Compound & Symmetry & System & lab value & Functional & Remark & Result \\
\hline
strontium palladium gold germanide Sr$_2$Pd$_4$AuGe$_3$ & P$\bar{4}$m2, no. 115 & - & - & r2SCAN meta-GGA & - & resistivity–mean free path product along the worst axis 30.5 ×10⁻¹⁶ Ω m² \\
P63/mmc NbSe2(0001) on P21/m V2O5(001) & - & - & - & r²SCAN+rVV10 with HSE06 band edges & this method failed a lab check: a barrier's change between two metals on one substrate & φ$_{Bn}$ 0.400 eV; φ$_{Bp}$ 2.43 eV \\
Pr(0001) grown on trigonal La$_2$O$_3$(0001) & - & - & - & r²SCAN+rVV10 & - & minimum distance across the interface d$_{min}$ 2.37 Å; dipole potential step across the interface 1.31 eV \\
KNbO3 & Amm2 & at 5 GPa & - & AM05 & - & CBM effective mass 0.44 m_e \\
wolframite indium orthoniobate & - & - & - & r2SCAN meta-GGA & - & specific heat capacity at 300 K 0.421 kJ/(kg K) \\
lead platinum titanium oxide PbPtTiO$_6$ & P$\bar{3}$1c, no. 163 & - & - & r2SCAN meta-GGA & - & calculated bandgap energy 0.65 eV \\
Mg-Hf-Pt compound Mg$_2$Hf$_3$Pt$_3$ & P6$_3$/mcm, no. 193 & - & - & r2SCAN meta-GGA & - & EFG V$_{zz}$ (Mg) 0.01 ×10²¹ V/m²; EFG asymmetry (Hf) 0.90 \\
chalcopyrite-ordered Ga$_2$SbAs & - & - & - & r²SCAN+rVV10 & - & distance to the convex hull 16 meV per atom; cohesive energy E$_c$ 3.29 eV/atom; theoretical density 5.51 g/cc; E$_{form}$ (SOC) -0.307 eV/atom \\
AlB2-type yttrium diboride & - & - & - & Meep, on r²SCAN & - & WGP extinction ratio at 365 nm 23.2 dB; transmission of the wire grid at 365 nm 67 % \\
SrZn$_2$(AsO$_4$)$_2$ & P2$_1$/c, no. 14 & lithium at the zinc position (Li$_\text{Zn}$), 4e site (0.43, 0.07, 0.72) & - & HSE06 hybrid DFT & - & ε(0/1-) − E$_v$ 1.09 eV; E$_c$ − ε(0/1-) 3.98 eV \\
A-type yttrium sesquioxide & - & - & Y2O3 (bixbyite, Ia-3): band gap = 5.5 eV & DFT (PBEsol) & - & calculated maximum gap around the Fermi energy 4.142 eV; calculated electronic gap between occupied and empty levels 4.142 eV \\
Nb-Mn-Pt compound NbMn$_2$Pt & P4/mmm, no. 123 & - & - & r2SCAN meta-GGA & - & EFG V$_{zz}$ (Nb) 1.51 ×10²¹ V/m²; EFG asymmetry (Nb) 0.00; Nb quadrupolar coupling constant C$_Q$ (absolute value) 11.7 MHz; highest nuclear quadrupole resonance frequency of niobium 1.95 MHz; EFG V$_{zz}$ (Mn) 1.33 ×10²¹ V/m²; EFG asymmetry (Mn) 0.94 \\